{"formula": "RhTi₂Te₄", "sg": "C2/m", "xc": "DFT-r2SCAN", "Neel temperature [K]": 150, "mean field temperature [K]": 223, "magnon bandwidth [meV]": 174, "fastest magnon speed [km/s]": 48}
{"formula": "MnSc2CrO6", "sg": "P21/c", "xc": "r2SCAN+U", "Neel temperature [K]": 39, "mean field temperature [K]": 55, "Curie Weiss temperature [K]": 8.7, "magnon bandwidth [meV]": 13, "fastest magnon speed [km/s]": 2.0, "slowest magnon speed [km/s]": 1.5}
{"formula": "MnHfCl₆", "sg": "R-3", "xc": "r2SCAN+U+rVV10", "Neel temperature [K]": 4.1, "mean field temperature [K]": 5.1, "Curie Weiss temperature [K]": -9.8, "magnon bandwidth [meV]": 0.77}
{"formula": "GdBiCu₂O₂S₂", "sg": "P4mm", "xc": "DFT-r2SCAN", "Neel temperature [K]": 3.2, "mean field temperature [K]": 8.0, "Curie Weiss temperature [K]": -9.1, "magnon bandwidth [meV]": 0.60, "fastest magnon speed [km/s]": 0.25}
{"formula": "CaGa2VO6", "sg": "C2/c", "xc": "r2SCAN+U", "Neel temperature [K]": 1.6, "mean field temperature [K]": 2.7, "Curie Weiss temperature [K]": -0.15, "magnon bandwidth [meV]": 2.1, "fastest magnon speed [km/s]": 0.47, "slowest magnon speed [km/s]": 0.26}
{"formula": "CoRhCuGe", "sg": "F-43m", "xc": "DFT-r2SCAN", "Neel temperature [K]": 189, "mean field temperature [K]": 262, "Curie Weiss temperature [K]": -446, "magnon bandwidth [meV]": 155}
{"formula": "MnPS₃", "sg": "P2₁/c", "xc": "DFT-r2SCAN", "Neel temperature [K]": 126, "mean field temperature [K]": 177, "Curie Weiss temperature [K]": -189, "magnon bandwidth [meV]": 19, "fastest magnon speed [km/s]": 9.9, "slowest magnon speed [km/s]": 6.8, "observed": "MnPS3 (C2/m): Néel temperature = 78 K (roughly, from the magnetic susceptibility, on a single crystal), Curie-Weiss temperature = -217 K, highest magnon energy = 11.55 meV (at 1.8 K, by inelastic neutron scattering, on a single crystal)"}
{"formula": "NaMoF₄", "sg": "P2₁/c", "xc": "r2SCAN+U", "Neel temperature [K]": 4.3, "mean field temperature [K]": 7.8, "Curie Weiss temperature [K]": -0.46, "magnon bandwidth [meV]": 2.0, "fastest magnon speed [km/s]": 0.38, "slowest magnon speed [km/s]": 0.13}
{"formula": "FeAlF₆", "sg": "P-31c", "xc": "r2SCAN+U", "Neel temperature [K]": 5.5, "mean field temperature [K]": 7.9, "Curie Weiss temperature [K]": -8.9, "magnon bandwidth [meV]": 0.87, "fastest magnon speed [km/s]": 0.58, "slowest magnon speed [km/s]": 0.23}
{"formula": "Rb₂NbCl₅F", "sg": "I4mm", "xc": "r2SCAN+rVV10", "Neel temperature [K]": 7.2, "mean field temperature [K]": 17, "Curie Weiss temperature [K]": -17, "magnon bandwidth [meV]": 9.1, "fastest magnon speed [km/s]": 6.9}
{"formula": "Zr₃Co₂Al₅", "sg": "P4/mbm", "xc": "DFT-r2SCAN", "Neel temperature [K]": 24, "mean field temperature [K]": 30, "Curie Weiss temperature [K]": 8.1, "magnon bandwidth [meV]": 118}
{"formula": "Pt₂VGa", "sg": "P4/mmm", "xc": "DFT-r2SCAN", "Neel temperature [K]": 780, "mean field temperature [K]": 1190, "Curie Weiss temperature [K]": -1150, "magnon bandwidth [meV]": 345, "fastest magnon speed [km/s]": 110}
{"formula": "FeGeSbO₆", "sg": "P-31c", "xc": "r2SCAN+U", "Neel temperature [K]": 58, "mean field temperature [K]": 75, "Curie Weiss temperature [K]": -83, "magnon bandwidth [meV]": 8.2, "fastest magnon speed [km/s]": 5.4, "slowest magnon speed [km/s]": 4.0}